DFT results

r2SCAN+D4 predicts that BiSb₇Te₁₂ (C2/m, No. 12) has a volume of 33.4 Å³/atom.
r2SCAN predicts that chalcopyrite zinc germanium arsenide (I4̄2d, No. 122) has a volume of 22.6 Å³/atom. Experimentally, ZnGeAs2 (I-42d) has a volume of 22.40 Å³/atom (diffraction).
r2SCAN+U predicts that CrCa₃O₅ (P4/nmm, No. 129) has a volume of 14.5 Å³/atom.
r2SCAN+U gives Cs3MnF7 (P4/mbm) a volume of 19.7 Å³/atom. In the lab, it shows a volume of 19.84 Å³/atom (diffraction).
HSE06 gives beta-cristobalite-type GeO2 (I-42d) a volume of 16.5 Å³/atom. When GeO2 (P42/mnm) is measured, the volume is 9.26 Å³/atom (diffraction).
r2SCAN gives YCm₃(PO₄)₄ (Cm, No. 8) a volume of 12.7 Å³/atom.
r2SCAN predicts that wurtz-stannite GaCd₂AgS₄ has a volume of 23.4 Å³/atom. When GaCd2AgS4 (Pmn21) is measured, the volume is 23.30 Å³/atom (293 K, diffraction).
r2SCAN predicts that V₂RbO₆H (C2/c, No. 15) has a volume of 18.0 Å³/atom.
r2SCAN gives Hf3TiCr2Si4 (Amm2) (+2% uniaxial strain along [100]) a volume of 15.6 Å³/atom.
AM05 predicts that In4AlPAs4 (Imm2) has a volume of 26.6 Å³/atom.
r2SCAN predicts that Ga₃ZnBa₂ (Cm, No. 8) has a volume of 25.8 Å³/atom.
MACE-MPA-0 (machine-learned potential) predicts that alpha-molybdenum monoboride has a volume of 10.4 Å³/atom. In experiments on it, the volume is 10.23 Å³/atom (diffraction).
r2SCAN gives SnPr₄Te₃ (I4/mmm, No. 139) a volume of 33.3 Å³/atom.
r2SCAN+rVV10 predicts that C9H20Cl2O4Ti (P-1) has a volume of 9.3 Å³/atom.
r2SCAN predicts that nickel dicyanamide (NiC₄N₆) (P4₂/mnm, No. 136) has a volume of 14.7 Å³/atom.
r2SCAN gives Hf2B2C (R-3m) a volume of 10.9 Å³/atom.
r2SCAN gives Sn₂Pd₆Ge (Pnma, No. 62) a volume of 16.3 Å³/atom.
rev-vdW-DF2 predicts that Sc2Bi2Sb2S9 (Cm) has a volume of 24.0 Å³/atom.
HISS gives Y2Sc2Se3S (Pm) a volume of 21.3 Å³/atom.
r2SCAN+rVV10 predicts that Rb2TlAg2Br7 (I4/mmm) has a volume of 31.8 Å³/atom.
r2SCAN+U predicts that InFeSr₂O₅ (Cmc2₁, No. 36) has a volume of 13.7 Å³/atom.
GFN1-xTB (tight binding) predicts that dhcp palladium (-0.8% uniaxial strain along [11-20]) has a volume of 15.9 Å³/atom. As measured, unstrained Pd (Fm-3m) has a volume of 14.75 Å³/atom (diffraction).
r2SCAN gives Hf3TiBi2As2 (P-3m1) (P-3m1 order with 0% unlike pairs) a volume of 21.8 Å³/atom.
r2SCAN gives Ir₃B₂ (Imma, No. 74) a volume of 11.7 Å³/atom.
r2SCAN predicts that ordered Sn₀.₅Ge₀.₃Si₀.₂ (R3m, No. 160) has a volume of 28.3 Å³/atom.
r2SCAN+rVV10 gives LaYTeS (R3m) a volume of 27.0 Å³/atom.
r2SCAN+rVV10 gives Sr2AsI (R-3m) a volume of 35.4 Å³/atom.
PBEsol gives PbFeF₆ (R3̄, No. 148) a volume of 18.6 Å³/atom.
r2SCAN predicts that tristrontium aluminate (Sr₃Al₂O₆) (I4/mmm, No. 139) has a volume of 12.9 Å³/atom.
r2SCAN gives La₂BaO₄ (Fd3̄m, No. 227) a volume of 20.6 Å³/atom.
PET-OMAD-S (machine-learned potential) predicts that Pd₆TaMg (P4/mmm, No. 123) has a volume of 14.9 Å³/atom.
HSE06 gives Zn₃Cd₄MgS₈ (P3m1, No. 156) a volume of 23.0 Å³/atom.